amorphous Ge23Si10S67 was studied in r²SCAN with HSE06's shift (remark: a learned potential made the glass), where its index of refraction at 1550 nm equals 1.979.

Within DFT-HSE06, amorphous Al₀.₄₈Si₀.₄Sc₀.₀₆Ti₀.₀₆O₁.₀₅₃N₀.₄₅₁ (remark: a learned potential made the glass) is found to have a calculated energy gap including band tails of 3.834 eV.

C₁₈H₁₆O₄ (P1̄) was studied in DFT-HSE06, where its calculated lowest direct bandgap equals 3.35 eV and its calculated energy gap including spin-orbit interaction equals 3.32 eV.

Within rSCAN, WTiSi₂C₄ (P3m1) (ordered P3m1 structure with 30% unlike-atom pairs) is found to have a calculated band-gap energy of 0.00 eV.

Within r²SCAN+rVV10, Cs₄La₃PuTe₈ (R3̄m) is found to have a convex hull distance ΔE_hull of 1 meV/atom, an E_coh of 4.16 eV atom⁻¹, a mass per unit volume of 5.42 g cm⁻³ and a ΔEf with SOC of -1.675 eV atom⁻¹.

Nb₂Pd (P4/nmm) was studied in DFT-r2SCAN, where its zz component of the Pd electric-field-gradient tensor in its principal axis system equals -7.79 ×10²¹ V/m², its Pd quadrupolar asymmetry parameter ηQ equals 0.00, its Pd quadrupolar coupling constant CQ (absolute value) equals 124 MHz and its frequency of the uppermost Pd NQR line equals 37.3 MHz.

ZrPtS₃Se (Cm) was studied in DFT-r2SCAN, where its calculated min. direct gap equals 0.788 eV.

A disordered solid solution of Cr₀.₂₅Mg₀.₇₅S (Fm3̄m) was studied in DFT-r2SCAN, where its ΔH_mix equals 37.9 meV/atom, its Ω (regular solution model) equals 0.404 eV per shared site, its mass per unit volume equals 3.02 g cm⁻³ and its relative volume of mixing ΔV_mix/V_Vegard equals 0.9 %.

TmCo₄B (P6/mmm) was studied in DFT-r2SCAN, where its interband ε2 at 3 eV equals 14 and its interband ε2 at 5 eV equals 6.8.

F on O's site in AlAsO4 (P3121) (site 6c at 0.11 0.7 0.28) was studied in r²SCAN with HSE06 band edges, where its unpaired-electron count n_unp at a net charge of +1 equals 0.00, its unpaired-electron count n_unp at a net charge of 0 equals 1 and its unpaired-electron count n_unp at a net charge of -1 equals 0.00.

AlB2-type CrB₂ (under +2.25% shear between [11̄00] and [112̄0]) was studied in MACE-MPA-0 (machine-learned potential) (remark: without LO-TO splitting), where its highest-frequency Γ mode without LO–TO splitting equals 935 cm-1.

F on O's site in TaOI2 (C2/m) (in equilibrium with the phases into which the crystal would decompose) was studied in r²SCAN+rVV10 with HSE06 band edges (remark: further charges may be stable), where its defect formation energy at the valence band maximum (q = +1) equals -0.93 eV.

TiNb₂Mn₄Al (P4/mmm) was studied in DFT-r2SCAN, where its D(EF) equals 0.73 per eV per atom.

Within DFT-r2SCAN, Y₂FeIrAl₄ (Amm2) is found to have a ρλ figure of merit along the worst transport axis of 38.5 ×10⁻¹⁶ Ω m².

Within r²SCAN+D3(BJ)-ATM, the neutral magnesium self-interstitial in Mg₃ZnSn₂O₈ (Imm2) (28-atom host supercell, chemical potentials taken from the elemental phases) is found to have a ΔEf of 2.06 eV.

A vacancy of Ge next to a vacancy of Si in zinc-blende SiGe (F-43m) (an ordered alloy) was studied in DFT-r2SCAN (remark: v_Ge–v_Si(0) can rearrange into a lower defect; v_Ge–v_Si can rearrange into a lower defect), where its ε(+/0) − Ev equals -0.02 eV and its ε(0/-) − Ev equals 0.19 eV.

Experiment gives Fe3Ge (P63/mmc) a volume of 12.21 Å³/atom (diffraction). Within DFT (LDA), L12 Fe₃Ge is found to have a V/N of 11.1 A^3/atom.

Within r²SCAN+rVV10, C12H9BrN4O (P-1) is found to have an average Bader charge of C of 0.36 e, an average Bader charge of H of 0.13 e, an average Bader charge of O of -1.23 e, an average Bader charge of N of -1.05 e and an average Bader charge of Br of -0.07 e.

CsRbK₄Te₂H₂ (I4/mmm) was studied in PET-MAD-S 1.6 (machine-learned potential), where its Voigt–Reuss–Hill shear modulus equals 9.50 GPa, its Hill Young's modulus EH equals 23.68 GPa, its largest normal-mode wavenumber at the simulation cell's Brillouin-zone center equals 872.4 cm-1, its Poisson's ratio νH in the Hill approximation equals 0.246, its isotropic aggregate VP equals 2.974 km/s and its transverse sound velocity vt of the polycrystalline aggregate equals 1.726 km/s.

Within Boltzmann equation in PET-OMat, on a structure that the potential relaxed and DFT didn't, AgVO₂ (R3̄m) (temperature: 300) is found to have a coherence (tunnelling) conductivity normalised to total κL at 300 K (BTE, MLIP force constants) of 0.81 %, a fraction of the scattering of heat-carrying phonons arising from four-phonon (4ph) processes at 300 K in a Boltzmann transport calculation with a machine learning interatomic potential (MLIP) of 14.9 %, a phonon mean free path at 50% cumulative lattice thermal conductivity at 300 K (BTE, machine-learning potential) of 36.1 nm, a lattice thermal conductivity along the a axis at 300 K from the Boltzmann transport equation with a machine learning interatomic potential of 19.08 W/(m K), a lattice thermal conductivity along the b axis at 300 K from the Boltzmann transport equation with a machine-learning potential of 19.08 W/(m K) and a phonon thermal conductivity along the c axis at 300 K from the BTE with an ML potential of 26.87 W/(m K).

GaAl₂P₃ (Cc) was studied in DFT-r2SCAN (remark: signs depend on the cell's orientation), where its ionic Pockels coefficient r33 equals -0.55 pm/V, its ionic Pockels coefficient r62 equals -0.39 pm/V, its ionic Pockels coefficient r21 equals -0.39 pm/V, its ionic Pockels coefficient r11 equals 0.40 pm/V, its ionic Pockels coefficient r42 equals 0.28 pm/V and its ionic Pockels coefficient r51 equals 0.27 pm/V.

Measurements on BiCdO2Br (alloy, I4/mmm) find a band gap of 2.76 eV (nanostructure, diffuse reflectance). Within r²SCAN+D4, BiCdO₂Br (P4mm) is found to have a calculated band-gap energy of 2.16 eV.

Within r²SCAN with HSE06 band edges, a germanium-for-boron substitution in Li₃BO₃ (P2₁/c) (remark: further charges may be stable) is found to have an ε(+/-) − Ev of 4.02 eV and an Ec − ε(+/-) of 3.25 eV.

Within DFT-r2SCAN, HfTaSi (I4/mmm) is found to have a perceptual lightness L* of 77, a CIELAB a* of -1, a CIE 1976 b* coordinate of 3 and a C* of 3.

Holes in Cd₄BeS₅ (I4̄) was studied in r²SCAN+SOC, where its peak thermoelectric power factor per relaxation time at 300 K equals 17 ×10¹⁰ W/(m K² s), its peak thermoelectric power factor per relaxation time at 600 K equals 42 ×10¹⁰ W/(m K² s) and its peak thermoelectric power factor per relaxation time at 900 K equals 59 ×10¹⁰ W/(m K² s).

Within DFT-r2SCAN, HfMnFe₄ (F4̄3m) is found to have a bulk modulus of 136 GPa.

Experimentally, YMnO3 (Pnma) has an ordered moment of 3.1 μB (orthorhombic, for Mn, helical magnetic structure, neutron diffraction). Experimentally, YMnO3 (hexagonal, P63cm) has a saturation moment per atom of 0.04 μB (in a saturating field, average per Mn over oxygen-deficient strained film on Al2O3 with coexisting ferromagnetic and antiferromagnetic regions, SQUID magnetometry). orthorhombic YMnO₃ (Pnma) was studied in DFT-r2SCAN, where its site magnetic moment (max.) equals 3.23 Bohr magnetons, its spontaneous magnetization equals 0.00 T and its min(E_non-FM) − EFM equals -6 meV per magnetic atom.

Ir₃Co₂ (Cmmm) was studied in DFT-r2SCAN (remark: doubtful; without LO-TO splitting), where its highest-frequency Γ mode without LO–TO splitting equals 336 cm-1.

Sr3Ag4Sn4 (Immm) was studied in DFT-r2SCAN, where its bulk modulus equals 51 GPa.

Within r²SCAN+U, monoclinic BiCrO₃ is found to have a formation energy from the elements of -1.85 eV atom⁻¹.

BiVS₂ (P1̄) was studied in DFT-r2SCAN, where its bulk modulus equals 64 GPa.

FeICl₅ (C2/c) was studied in r²SCAN+U+rVV10, where its net magnetization equals 0.57 Bohr magnetons per atom.